Simulation summary

| Formula | Space group | Case | Theory | Remark | Result | expt. |
|---|---|---|---|---|---|---|
| monoclinic Sr6Bi3As | P2_1/c, No. 14 | - | r2SCAN+rVV10 | - | valence-band hole effective mass at an angle of 7° to c 0.82 mₑ; b-axis hole effective mass 2.4 mₑ; hole mass 7° off the bc-plane normal 4.0 mₑ | - |
| Sb on ZnS(110) | - | - | r2SCAN meta-GGA | - | interfacial energy 0.65 J m-2 | - |
| Gd3SnO | Pm-3m | - | DFT (PBEsol) | - | a-axis lattice constant 4.763 Å; D_calc 9.319 g/cm³; mean NN distance 2.579 Å | - |
| Pb3O4 | P42/mbc | +2% biaxial strain in the (100) plane, other dimensions held | HSE06 hybrid DFT | - | calculated E_g 2.05 eV | unstrained Pb3O4 (red lead, P42/mbc): band gap = 2.25 eV |
| Ti7Te | Fm-3m | - | r2SCAN meta-GGA | - | near-Fermi-level density of states (DOS, window half-width ≈ 0.2 eV) 1.290 states/eV per atom | - |
| rhombohedral ordered Si0.2Ge0.8 | R-3m, No. 166 | at p = 1.5 GPa | GFN1-xTB (tight binding) | - | calculated E_g 0.00 eV | Si0.2Ge0.8 (diamond, random alloy, Fd-3m) at ambient pressure: band gap = 0.85 eV (300 K) |
| rhombohedral tricalcium silicate | - | - | r2SCAN meta-GGA | has imaginary modes | minimum phonon frequency (negative if imaginary) -58 1/cm; largest phonon frequency in the Brillouin zone 1028 1/cm | - |
| tetragonal Ta2ReBe2 | P4/mbm, No. 127 | - | r2SCAN meta-GGA | - | tantalum electric field gradient (V_zz) -1.31 ×10²¹ V/m²; EFG asymmetry (Ta) 0.52; size of the Ta NMR quadrupolar coupling C_Q 100 MHz; Ta NQR frequency ν_NQR (highest line) 20.9 MHz; rhenium electric field gradient (V_zz) 26.7 ×10²¹ V/m²; EFG asymmetry (Re) 0.00 | - |
| hexagonal MoRhIr6 | P-6m2, No. 187 | - | r2SCAN meta-GGA | - | formation energy from the elements -0.14 eV atom⁻¹ | - |
| tetragonal chromium tetrafluoride (CrF4) | I4_1md, No. 109 | - | r2SCAN+U | - | electron effective mass m_n* (density of states) 21 mₑ; effective density of states for electrons at T = 300 K 2.3e+21 cm⁻³; separation between the lowest conduction band and the next one of the same spin 1.28 eV; hole effective mass m_p* 9.4 mₑ; valence-band density-of-states effective mass 8.2 mₑ; hole effective density of states (Nv) at 300 K 5.9e+20 cm⁻³ | - |
| hexagonal HfNbC2 | P-6m2, No. 187 | - | DFT-LDA | - | cell volume per atom 13.4 Å3/atom | - |
| triclinic C16H10F4I2N6O2 | P-1, No. 2 | - | r2SCAN+rVV10 | - | electron band mass 5.20 mₑ | - |
| hexagonal SVAP (Sr5V3O12F) | P6_3/m, No. 176 | (10-11) surface plane, outermost layer half a layer of O, subsurface Sr, O, half a layer of O and SrVO, from the bulk band edges | r2SCAN meta-GGA | - | CBM depth below vacuum 1.92 eV | - |
| tetragonal Sr2CuGaO3S | P4/nmm, No. 129 | CB electrons | r2SCAN+SOC | - | peak relaxation-time-normalized power factor at 300 K 2.3 ×10¹⁰ W/(m K² s); peak relaxation-time-normalized power factor at 600 K 5.9 ×10¹⁰ W/(m K² s); peak relaxation-time-normalized power factor at 900 K 9.5 ×10¹⁰ W/(m K² s) | - |
| cubic HgNi | Pm-3m, No. 221 | ε_biax = -1.5% in the (001) plane | DFT-LDA | - | near-Fermi-level density of states (DOS, window half-width ≈ 0.2 eV) 0.617 states/eV per atom; ⟨v_F⟩ 5.358 10⁵ m/s | - |
| tetragonal TaNi6In | P4/mmm, No. 123 | - | rev-vdW-DF2 | - | cell volume per atom 12.4 Å3/atom | - |
| rhombohedral LaPt9In2 | R-3m, No. 166 | - | r2SCAN meta-GGA | - | avg. Bader charge (La) 1.78 e; avg. Bader charge (Pt) -0.40 e; avg. Bader charge (In) 0.89 e | - |
| Mg2ZnSnSe4 | Pmm2 | - | DFT (PBEsol) | - | lowest ω_opt(Γ) (< 0 if imaginary) -31.65 1/cm | - |
| Mg3HgTe4 | P-43m | - | r2SCAN and r2SCAN+rVV10 | signs depend on the cell's orientation | linear EO (Pockels) coefficient r41 -6.38 pm/V | - |
| orthorhombic Rb2LiNd(BO3)2 | Pbcm, No. 57 | - | r2SCAN meta-GGA | - | D_calc 4.18 g/cm³ | - |
| orthorhombic MgNiPdO4 | Imma, No. 74 | - | r2SCAN+U | - | Ni 3d orbital occupancy per atom 8.2; DOS-weighted average of E − E_VBM over occupied Ni 3d states -2.95 eV; Pd 4d orbital occupancy per atom 7.9; DOS-weighted average of E − E_VBM over occupied Pd 4d states -4.79 eV; O 2p orbital occupancy per atom 5.1; DOS-weighted average of E − E_VBM over occupied O 2p states -4.03 eV | - |
| trigonal Sr3ScTa2O9 | P-3m1, No. 164 | - | r2SCAN meta-GGA | - | Fermi-level density of states g(E_F) in the presence of SOC 0.21 per eV per atom | - |
| Na2SiTeO6 | R3 | - | HSE06 hybrid DFT | - | calculated E_g 5.26 eV | - |
| Cs2NaGaF6 | R-3m | temperature: 300 | HSE06 hybrid DFT | - | κ_ph at 300 K along the most thermally conductive direction, from the BTE at the HSE06 level 0.93 W/(m K); average isotopically pure lattice thermal conductivity at 300 K (BTE, HSE06) 0.89 W/(m K); proportion of heat-carrying phonon scattering due to 4-phonon interactions at 300 K (Peierls-Boltzmann equation, HSE06 hybrid functional) 17.0 %; Λ_50 at 300 K (phonon BTE, HSE06) 12.2 nm; HSE06 lattice thermal conductivity in the a direction at 300 K from the phonon BTE 0.93 W/(m K); b-axis lattice thermal conductivity at 300 K (HSE06, phonon BTE) 0.93 W/(m K) | - |
| tetragonal NiZn3 | I4/mmm, No. 139 | - | r2SCAN meta-GGA | - | bulk modulus 134 GPa | - |
| orthorhombic BiZnInS4 | Imma, No. 74 | - | r2SCAN meta-GGA | - | α_e 0.680; polaron binding energy E_pol (electron) 24 meV; electron polaron mass 0.26 mₑ; average longitudinal optical (LO) phonon energy 35 meV | - |
| SnZr3STe7 | P3m1 | -3.6% biaxial strain in the (0001) plane, other dimensions held | r2SCAN+rVV10 | - | lowest ω_opt(Γ) (< 0 if imaginary) 15.83 1/cm | - |
| orthorhombic YCoGa | Pnma, No. 62 | - | r2SCAN meta-GGA | - | Θ_CW -323 K | - |
| cubic Co7NiSi16 | Fm-3m, No. 225 | - | r2SCAN meta-GGA | - | λ_ep 0.33; percentage of the electron-phonon coupling constant λ from the three lowest branches 13 %; superconducting critical temperature T_c 0.00 K; T_c^aniso 0.10 K; renormalized Sommerfeld coefficient γ_0(1 + λ_ep) 21 mJ/(K² mol of formula units); total DOS at the Fermi level (both spins) 0.28 per eV per atom | - |
| Fm-3m Co2FeAl(100) on Cmce Ba5Sb4(100) | - | - | r2SCAN+rVV10 | this method failed a lab check: work of separation | interfacial work of separation 2.07 J m-2 | - |
| orthorhombic K3ErSi3O8(OH)2 | Pnma, No. 62 | vacancy on the H sublattice, under the most favorable growth conditions for the defect | r2SCAN with HSE06 band edges | - | formation energy ΔE_f with the Fermi level at the center of the bandgap 0.38 eV | - |
| tetragonal LaFe4Zn8 | I4/mmm, No. 139 | - | r2SCAN meta-GGA | - | La 5d orbital occupancy per atom 3.1; occupied La 5d band centre relative to E_F -2.31 eV; La 4f orbital occupancy per atom 0.2; occupied La 4f band centre relative to E_F -1.73 eV; Fe 3d orbital occupancy per atom 6.8; occupied Fe 3d band centre relative to E_F -2.55 eV | - |